First-principles data

KMnSb in P4/nmm was studied in r2SCAN+rVV10, where its ρ equals 4.13 g/cm³, its energy relative to competing phases equals -165 meV atom⁻¹ and its cohesive energy equals 2.94 eV atom⁻¹.
Within r2SCAN, Ba2MnTiO6 in Fm-3m, no. 225 is found to have a magnetic polarization J of 0.00 T.
Within PBEsol, BaCu2As2 in I4/mmm (wavelength: 555, thickness: 10) is found to have a b* (yellowness/blueness) of 10, a CIELAB chroma C*ab of 11, a solar absorptivity of a planar surface of 50 %, a visible light transmittance of a film 10 nm thick of 43 %, a bandwidth of hyperbolic dispersion of 0.32 eV and a ΔR between polarizations at 555 nm of 10 points.
Within PBEsol, MgZn2O3 in I4/mmm, no. 139 (uniaxial strain ε = -0.75% along [001]) (remark: doubtful) is found to have a hole effective mass mh* harmonically averaged over directions of 0.822 m0 and a uniaxial tensile stress (negative in compression) of -1.669 GPa.
Within r2SCAN+D4, NbNBr2 in Cmcm is found to have a total magnetic moment per atom of 0.0 Bohr magnetons per atom.
Experimentally, SiC (R3m) has a volume of 10.36 Å³/atom (diffraction). Within PET-OMAD-S (machine-learned potential), B1 silicon carbide is found to have a cell volume per atom of 8 Å3/atom.
EuTa4N5 in P6_3/mmc, no. 194 was studied in r2SCAN, where its ρ equals 13.74 g/cm³, its energy relative to competing phases equals 82 meV atom⁻¹, its cohesive energy equals 7.09 eV atom⁻¹ and its density of states at the Fermi energy equals 0.23 per eV per atom.
Within r2SCAN, Mn3TeS2 in Cmcm is found to have a computed band gap of 1.0 eV.
Within PBEsol, InBP2 in R-3m, no. 166 is found to have a bulk modulus of 82 GPa.
A sheet of Sn2MgO3 in Cmme (2 layers) was studied in LDA, where its cleaving energy equals 0.4 J m⁻².
beta-brass (CuZn) in Pm-3m, no. 221 was studied in r2SCAN, where its total magnetic moment per atom equals 0.0 Bohr magnetons per atom.
When PrScO3 (perovskite, Pnma) is measured, the density is 5.965 g/cm³ (from unit-cell volume). PrScO3 in Cmcm was studied in r2SCAN, where its ρ equals 6.01 g/cm³ and its energy relative to competing phases equals 91 meV atom⁻¹.
Experimentally, bulk PbS (rocksalt, Fm-3m) has a smallest direct gap of 0.41 eV (300 K, direct). Within HSE06, a (110) slab of B1 lead sulphide (8.5 Å thick) is found to have a computed direct gap Eg,dir of 2.139 eV.
NaFeS2 in P1, no. 1 was studied in r2SCAN, where its formation energy from the elements equals -0.9 eV atom⁻¹.
AlBN2 in Pm, no. 6 (applied [010]–[100] shear of +3.6%) was studied in rev-vdW-DF2, where its bulk modulus equals 137 GPa.
Measurements on Sr(N3)2 (Fddd) find a density of 2.73 g/cm³. strontium azide (Sr(N3)2) in Fd-3m, no. 227 was studied in r2SCAN, where its ρ equals 0.48 g/cm³, its energy relative to competing phases equals 218 meV atom⁻¹ and its cohesive energy equals 4.42 eV atom⁻¹.
Measurements on Mg2Sn (Fm-3m) at ambient pressure find a volume of 25.73 Å³/atom (diffraction). Within LDA, antifluorite Mg2Sn in Fm-3m (at 0.5 GPa) is found to have a cell volume per atom of 24 Å3/atom.
Experimentally, Co2P (Pnma) has a formation enthalpy of -45 kcal/mol (298 K). Within PBE, Co2P in Fm-3m is found to have a formation energy from the elements of -0.6 eV atom⁻¹.
Li3YAs2 in P-3m1, no. 164 was studied in GW (G0W0@r2SCAN), where its computed band gap equals 1.0 eV.
Within PBE, ScMg5Pt6Sn3 in P3m1 is found to have a formation energy from the elements of -0.8 eV atom⁻¹.
Experimentally, PbHfO3 (perovskite, Pbam) has a band gap of 3.4 eV (optical measurement). lead hafnate (PbHfO3) in Pnma, no. 62 was studied in HSE06, where its computed lowest direct bandgap equals 3.24 eV and its computed electronic band gap Eg with SOC included equals 2.73 eV.
Within RPBE, Ti2CGe MAX phase in P63/mmc (-1.5% uniaxial strain along [0001]) is found to have a cell volume per atom of 14 Å3/atom.
mercury(II) bromide iodide (HgIBr) in Pnma, no. 62 was studied in r2SCAN+D4, where its energy relative to competing phases equals 12 meV atom⁻¹.
CsSi4(SeH)3Se7 in P1, no. 1 was studied in DD-r2SCANH with spin-orbit coupling, where its computed band gap equals 4.4 eV.
GaAlSb2 in P-4m2, no. 115 was studied in PBEsol, where its cell volume per atom equals 29 Å3/atom.
LaPtCu in P6_3/mmc, no. 194 was studied in r2SCAN, harmonic, where its r2SCAN frequency of the lowest optical mode at Γ (negative values denote imaginary frequencies) equals 58 cm^-1, its largest vibrational wavenumber at the Brillouin-zone centre (r2SCAN, LO shift omitted) equals 188 cm^-1, its lowest cell-doubling phonon frequency (r2SCAN, negative if imaginary) equals 31 cm^-1, its frequency of the most unstable phonon mode from r2SCAN (negative, or 0 if all modes are stable) equals 0 cm^-1, its highest frequency in the r²SCAN phonon dispersion equals 199 cm^-1 and its average phonon frequency (r2SCAN) equals 103 cm^-1.
Within PBEsol, sodium indate (NaInO2) in R-3m, no. 166 (remark: doubtful) is found to have a c-axis lattice thermal conductivity at 300 K of 4.706 W/m·K.
Ga4SeS3 in R3m, no. 160 was studied in r2SCAN+rVV10, where its total magnetic moment per atom equals 0.0 Bohr magnetons per atom.
Pt4AgHg3 in I4/mmm, no. 139 was studied in r2SCAN, where its total magnetic moment per atom equals 0.0 Bohr magnetons per atom.
Within r2SCAN, Mn4Sb3As in P6_3/mmc, no. 194 is found to have a largest atom-resolved magnetic moment of 3.91 μB, a magnetic polarization J of 1.05 T, an absolute value of the spin polarization at EF of 8 % and an E(lowest non-FM order) − E(FM) of 118 meV per magnetic atom.
As measured, BaCu2S2 (Pnma) has a volume of 19.67 Å³/atom (diffraction). ThCr2Si2-type BaCu2S2 was studied in PBEsol, where its cell volume per atom equals 18 Å3/atom.
CaMn2As2 in P-3m1, no. 164 was studied in r2SCAN+rVV10, where its computed band gap equals 0.3 eV.